Computed values

r2SCAN predicts that NbCoNiRu (space group Pmmm, no. 47) has a volume dependence of the magnetic moment, ∂ln m/∂ln V of 1.68 and a bulk modulus (K) of 222 GPa.
r²SCAN+rVV10 predicts that Ba2MnScTe5 (space group Cmc21, no. 36) has a volume dependence of the magnetic moment, ∂ln m/∂ln V of 0.22 and a bulk modulus (K) of 31.5 GPa.
r2SCAN predicts that Fe4Rh2Pd3 (space group P-3m1, no. 164) has a volume dependence of the magnetic moment, ∂ln m/∂ln V of 0.30 and a bulk modulus (K) of 189 GPa.
r2SCAN gives Ba7La (space group Fm-3m, no. 225) a volume dependence of the magnetic moment, ∂ln m/∂ln V of -0.12 and a bulk modulus (K) of 9.5 GPa.
r2SCAN gives Ca2Ag2F7 (space group C2/m, no. 12) a volume dependence of the magnetic moment, ∂ln m/∂ln V of -0.28 and a bulk modulus (K) of 40.9 GPa.
In experiments on Mn2O3 (Ia-3), the bulk modulus is 169.1 GPa (powder, synchrotron X-ray diffraction in a diamond anvil cell). r²SCAN+U gives manganese(III) oxide (Mn2O3) (space group R-3, no. 148) a volume dependence of the magnetic moment, ∂ln m/∂ln V of 0.24 and a bulk modulus (K) of 194 GPa.
r2SCAN gives Y2MnPdC (space group P4/mmm, no. 123) a volume dependence of the magnetic moment, ∂ln m/∂ln V of 0.89 and a bulk modulus (K) of 99.7 GPa.
r2SCAN predicts that Ti5AgGa3 (space group P63/mcm, no. 193) has a volume dependence of the magnetic moment, ∂ln m/∂ln V of 4.27 and a bulk modulus (K) of 121 GPa.
r2SCAN predicts that Fe3Co (space group C2/m) has a volume dependence of the magnetic moment, ∂ln m/∂ln V of 0.43.
r2SCAN gives CaRuIrGa2 (space group P4/nmm, no. 129) a volume dependence of the magnetic moment, ∂ln m/∂ln V of 0.59 and a bulk modulus (K) of 118 GPa.
r2SCAN gives La2Rh4GeAs3 (space group P-4m2) a volume dependence of the magnetic moment, ∂ln m/∂ln V of 5.21 and a bulk modulus (K) of 140 GPa.
r2SCAN gives Ni12AlSi3 (space group P4/mmm) a volume dependence of the magnetic moment, ∂ln m/∂ln V of 1.39 and a bulk modulus (K) of 230 GPa.
r2SCAN gives Gd5Ge3O (space group P63/mcm) a volume dependence of the magnetic moment, ∂ln m/∂ln V of 0.01 and a bulk modulus (K) of 84.8 GPa.
r2SCAN predicts that Fe2CoAlC (space group P4/mmm, no. 123) has a volume dependence of the magnetic moment, ∂ln m/∂ln V of 1.79 and a bulk modulus (K) of 169 GPa.
r2SCAN predicts that FeCo2Pt8 (space group C2/m, no. 12) has a volume dependence of the magnetic moment, ∂ln m/∂ln V of 0.44 and a bulk modulus (K) of 233 GPa.
r2SCAN gives NdCo3P2 (space group Pmmn, no. 59) (remark: 4f moments left out) a volume dependence of the magnetic moment, ∂ln m/∂ln V of 2.63 and a bulk modulus (K) of 162 GPa.
r2SCAN predicts that Zr2CoGa2 (space group C2/m, no. 12) has a volume dependence of the magnetic moment, ∂ln m/∂ln V of 4.39 and a bulk modulus (K) of 125 GPa.
r2SCAN gives FeRh5Zn4 (space group P4/mmm, no. 123) a volume dependence of the magnetic moment, ∂ln m/∂ln V of 0.37 and a bulk modulus (K) of 199 GPa.
r2SCAN predicts that Ti2Rh (space group Cmcm) has a volume dependence of the magnetic moment, ∂ln m/∂ln V of 6.14 and a bulk modulus (K) of 167 GPa.
r2SCAN gives BaCa14La (space group P4/mmm, no. 123) a volume dependence of the magnetic moment, ∂ln m/∂ln V of 0.33.
r2SCAN predicts that Hf5Mn4Fe (space group P4/mmm) has a volume dependence of the magnetic moment, ∂ln m/∂ln V of 1.77 and a bulk modulus (K) of 93.1 GPa.
r2SCAN gives Cu2AsS4 (space group I-42m, no. 121) a volume dependence of the magnetic moment, ∂ln m/∂ln V of 8.40 and a bulk modulus (K) of 39.9 GPa.
r2SCAN predicts that MnNiSi2 (space group P21, no. 4) has a volume dependence of the magnetic moment, ∂ln m/∂ln V of 2.91 and a bulk modulus (K) of 184 GPa.
r2SCAN gives FePd12In3 (space group P4/mmm, no. 123) a volume dependence of the magnetic moment, ∂ln m/∂ln V of 0.35 and a bulk modulus (K) of 165 GPa.